Crystal; Space group; System; Functional; Result; expt.
scandium tungsten oxide ScWO4; #65; -; PET-OMAD-S (machine-learned potential); volume 11.5 Å³ per atom; -
Pnnm InS(101) on R-3m LiRhO2(0001); -; -; r2SCAN+rVV10 with HSE06 band edges; "valence offset (film less substrate) 0.542 eV; conduction offset (film less substrate) -0.953 eV"; -
BaSr5Ag6 intermetallic; #65; -; r2SCAN; states at the Fermi level 0.83 per eV per atom; -
zircon-type hafnium silicate; -; H in an interstitial position; r2SCAN; transition level above valence band (+1/-1) 3.86 eV; -
LaNb2O6; C2/m; (40-3) surface; r2SCAN; surface energy 0.79 J/m²; -
CdCoAl4O8; F-43m; on the lattice of CoCuAl4O8; PBEsol+DMFT; "largest lasting moment of a d shell in the paramagnet 2.863 μB; largest instantaneous moment of a d shell 2.886 μB"; -
Rh2In2Ga; Immm; -; r2SCAN; states at the Fermi level 0.37 per eV per atom; -
copper plutonium sulfide Cu2PuS3; #11; -; r2SCAN+rVV10; band centre from the Fermi level (filled shells, S 3p) -3.60 eV; -
PtAu6Zn; I4/mmm; -; r2SCAN; "mean Bader charge (Pt) -0.33 e; mean Bader charge (Au) -0.08 e; mean Bader charge (Zn) 0.79 e"; -
monoclinic gallium telluride; #12; Ga vacancy defect, site 4i at 0.26 0 0.7; r2SCAN+rVV10 with HSE06 band edges; emission width at 300 K (hole capture at charge -2) 0.25 eV; -
cesium zinc selenide Cs4ZnSe4; #11; (001)-oriented surface; r2SCAN+rVV10; surface energy 0.14 J/m²; -
Pu7SeBr12; R-3; -; r2SCAN+U; net spin moment (with spin-orbit coupling) 41.04 μB per formula unit; -
interface of KNb0.5Sb0.5O3 with BaTiO3 on a (001) SrTiO3 substrate; -; -; a dielectric-dependent hybrid with spin–orbit coupling; "hole barrier from the first layer into the second -0.790 eV; calculated first layer's gap 4.954 eV; calculated second layer's gap 3.203 eV"; -
xenotime yttrium phosphate; #141; -; r2SCAN; "highest mode slope 5.3 cm-1/GPa; highest mode Gruneisen parameter 0.73; least Gruneisen parameter of modes from 50 cm-1 -5.2; bulk modulus 145 GPa"; bulk modulus 149 GPa (zircon, 300 K, synchrotron powder XRD)
Cs2ThBr4F2; #12; -; r2SCAN+rVV10; formation energy -2.68 eV per atom; -
Ni5CuAl2 intermetallic; #139; -; r2SCAN; "states at the Fermi level per eV per atom of its element (Ni 3d) 0.60; states at the Fermi level per eV per atom of its element (Cu 3d) 0.10; states at the Fermi level per eV per atom of its element (Al 3p) 0.14"; -